Calculated properties

When spinel HgCr2Se4 is calculated with revPBE, the longitudinal sound velocity is 3.80 km s⁻¹, the transverse acoustic velocity is 1.95 km s⁻¹ and the Debye characteristic temperature is 225 K. Experimentally, HgCr2Se4 (Fd-3m) has a Debye temperature of 540 K (spinel, high temperature range).
We ran SCAN on skutterudite LaOs4Sb12 and found that its longitudinal sound velocity is 4.52 km s⁻¹, its transverse acoustic velocity is 2.54 km s⁻¹ and its Debye characteristic temperature is 290 K. In the lab, it shows a Debye temperature of 270 K (single crystal, calorimetric, relaxation calorimetry).
We ran r2SCAN+D4 on rhombohedral S and found that its longitudinal sound velocity is 3.19 km s⁻¹, its transverse acoustic velocity is 1.90 km s⁻¹ and its Debye characteristic temperature is 211 K. When S (Fddd) is measured, the Debye temperature is 180 K (calorimetric, from specific heat between 1/2 and 3/4 of the Debye temperature).
We ran r2SCAN+rVV10 on amorphous Si48B30Al14Sr8 oxide (remark: a learned potential made the glass) and found that its longitudinal sound velocity is 5.22 km s⁻¹ and its S-wave velocity is 3.08 km s⁻¹.
When tetragonal CaWO4 is calculated with revPBE+D3, the longitudinal sound velocity is 4.50 km s⁻¹, the transverse acoustic velocity is 2.42 km s⁻¹ and the Debye characteristic temperature is 338 K. Experimentally, it has a longitudinal speed of sound of 4.697 km/s (tetragonal, 293 K, Hill average of single-crystal elastic constants), a transverse speed of sound of 2.465 km/s (tetragonal, 295 K, Hill average of measured adiabatic single-crystal elastic constants) and a Debye temperature of 246.5 K (from elastic constants extrapolated to 0 K, counting 2 ions (Ca, WO4) per formula unit).
We ran r2SCAN+rVV10 on non-crystalline (SiO$_{2}$)$_{0.65}$(B$_{2}$O$_{3}$)$_{0.05}$(Na$_{2}$O)$_{0.176}$(CaO)$_{0.075}$(MgO)$_{0.049}$ (remark: a learned potential made the glass) and found that its longitudinal sound velocity is 5.33 km s⁻¹ and its S-wave velocity is 3.03 km s⁻¹.
When amorphous Si69Zr24B7 oxynitride with 30% N is calculated with r2SCAN+rVV10 (remark: a learned potential made the glass), the longitudinal sound velocity is 6.37 km s⁻¹ and the S-wave velocity is 3.55 km s⁻¹.
When a-Si24.1Al5.9Zr5.1B4.4O33.2N27.2 is calculated with r2SCAN+rVV10 (remark: a learned potential made the glass), the longitudinal sound velocity is 7.43 km s⁻¹ and the S-wave velocity is 4.16 km s⁻¹.
We ran vdW-DF-cx on spinel FeCr2S4 and found that its longitudinal sound velocity is 5.78 km s⁻¹, its transverse acoustic velocity is 3.06 km s⁻¹ and its Debye characteristic temperature is 399 K. In the lab, it shows a Debye temperature of 250 K (cubic spinel, Moessbauer Debye temperature, Moessbauer spectroscopy).
We ran rev-vdW-DF2 on A15 V3Ga and found that its longitudinal sound velocity is 5.36 km s⁻¹, its transverse acoustic velocity is 1.49 km s⁻¹ and its Debye characteristic temperature is 213 K. When it is measured, the Debye temperature is 302 K (calorimetric).
When L12 Ni3Al is calculated with r2SCAN+D4, the longitudinal sound velocity is 6.69 km s⁻¹, the transverse acoustic velocity is 3.67 km s⁻¹ and the Debye characteristic temperature is 539 K. In experiments on it, the Debye temperature is 467 K (Cu3Au type, calorimetric, from fit over 10 to 15 K, heat capacity).